formula  space group  experiment  functional  shear elastic modulus [GPa]  elastic modulus [GPa]
orthorhombic MnCs2Te2  Ibam  -  r²SCAN+rVV10  4  12
cubic ThO2  -  shear modulus 97.2 GPa (single crystal, 298 K, Voigt-Reuss-Hill average of ultrasonic single-crystal constants), Young's modulus 240 GPa (cubic)  r²SCAN  94  244
PtPb2  Pa-3  -  r²SCAN  11  33
monoclinic Lu3LaS6  P21/m  -  r²SCAN  40  102